{"compound": "orthorhombic Zn2PN3", "space_group": "Cmc2_1", "method": "HSEsol", "calculated band-gap energy [eV]": 4.3, "measured": "band gap 4.2 eV (powder, N K-edge X-ray emission and absorption spectroscopy)"}
{"compound": "orthorhombic TiTa2C2", "space_group": "Immm", "method": "DFT (LDA)", "calculated band-gap energy [eV]": 0.0}
{"compound": "orthorhombic Ti4AlSi7", "space_group": "Pmm2", "method": "DFT-r2SCAN", "calculated band-gap energy [eV]": 0.0}
{"compound": "(100)-oriented orthorhombic PdAl3 surface", "space_group": "Pnma", "system": "d_slab = 13.4 Å", "method": "DFT-HSE06", "calculated band-gap energy [eV]": 0.0}